With r2SCAN, we obtain for Co$_5$Pt$_2$ (C2/m) a density of states at the Fermi energy including spin-orbit interaction of 0.81 per eV per atom and a cohesive energy per atom with spin-orbit coupling (SOC) of 4.84 eV atom⁻¹.
Calculations on Sr2Zn5Sn3 (P4mm) with r2SCAN yield an abs. cross section per particle volume (small sphere in water, 400–700 nm) of 12 μm²/μm³ and an abs. cross section per particle volume (small sphere in water, 700–1350 nm) of 6.2 μm²/μm³.
Calculations on NiBiAs (Pmn21) with r2SCAN yield a Ni–As nearest-neighbor distance of 2.36 angstrom and a Ni–Bi nearest-neighbor distance of 2.65 angstrom.
With optB88-vdW, we obtain for C (Fd-3m) an a of 3.573 angstrom. In experiments on it, a = 3.57 Å (diamond).
With r2SCAN, we obtain for U$_3$Co$_3$Sb$_4$ (I$\bar{4}$3d) a calculated energy gap E$_g$ in the insulating spin channel of 0.91 eV.
Calculations on Nb$_3$VSe$_8$ (P$\bar{6}$m2) with HSE06+D3(BJ) yield a magnetic moment per atom of 0.3 Bohr magnetons per atom.
With r2SCAN+rVV10, we obtain for AgUI$_6$ (P$\bar{3}$1m) an energy separation to the next valence band of the same spin of 0.00 eV.
With HSE06, we obtain for HgSnZn$_2$Te$_4$ (C2/m) a lowest optical phonon frequency at Γ (imaginary shown as negative) of 11.40 cm^-1.
With r2SCAN+rVV10, we obtain for AgPb$_4$O$_4$Cl (P4/n) an oxygen 2p occupation number per atom of 4.9, a centre of gravity of the occupied O 2p states with respect to the top of the valence band of -2.46 eV, a chlorine 3p occupation number per atom of 5.5 and a centre of gravity of the occupied Cl 3p states with respect to the top of the valence band of -2.72 eV.
Calculations on FeVO4·H2O (P-1) with r2SCAN+U yield an rms vibrational amplitude of Fe in the a direction at 298 K of 0.078 angstrom, a root mean square displacement (RMSD) of Fe along the crystallographic b axis at 298 K of 0.079 angstrom, a Fe c-axis RMS displacement at 298 K of 0.078 angstrom, an rms vibrational amplitude of V in the a direction at 298 K of 0.074 angstrom, a root mean square displacement (RMSD) of V along the crystallographic b axis at 298 K of 0.070 angstrom and a V c-axis RMS displacement at 298 K of 0.072 angstrom.
Calculations on PdCs2I2Cl4 (I4/mmm) with r2SCAN yield a temperature coefficient of the valence band edge at room temperature (fixed lattice) of 0.41 meV/K, a VBM ZPR (fixed lattice) of 53 meV and a VB edge energy shift ΔE$_v$ at room temperature excluding lattice expansion of 157 meV.
With r2SCAN+rVV10, we obtain for Na3Pm2YSe6 (C2/m) (remark: 4f levels left out) a calculated minimum direct band gap of 2.51 eV.
Calculations on Pt$_3$Cu$_3$In$_2$ (Pmmm) with r2SCAN yield an interband part of Im ε(ω) at a photon energy of 3 eV of 11 and an interband part of Im ε(ω) at a photon energy of 5 eV of 6.9.
Calculations on BaAuInGe$_2$ (I4mm) with r2SCAN yield a plasma frequency ω$_p$ of 5.39 eV, a Fermi-surface rms average of v$_F$ of 9.49 ×10⁵ m/s, a ρ$_{0λ}$ product of 16.7 ×10⁻¹⁶ Ω m², a min. plasma freq. of 4.02 eV, a largest intraband plasma frequency of 5.96 eV and a ρλ along the most favorable axis of 14.2 ×10⁻¹⁶ Ω m².
With r2SCAN, we obtain for SrY$_2$S$_4$ (Pnma) an rms vibrational amplitude of S in the a direction at 298 K of 0.098 angstrom, a root mean square displacement (RMSD) of S along the crystallographic b axis at 298 K of 0.086 angstrom and a S c-axis RMS displacement at 298 K of 0.092 angstrom.
With r2SCAN, we obtain for KFeHf$_2$O$_6$ (Amm2) (remark: not the ground state) a V/N of 14 A^3/atom.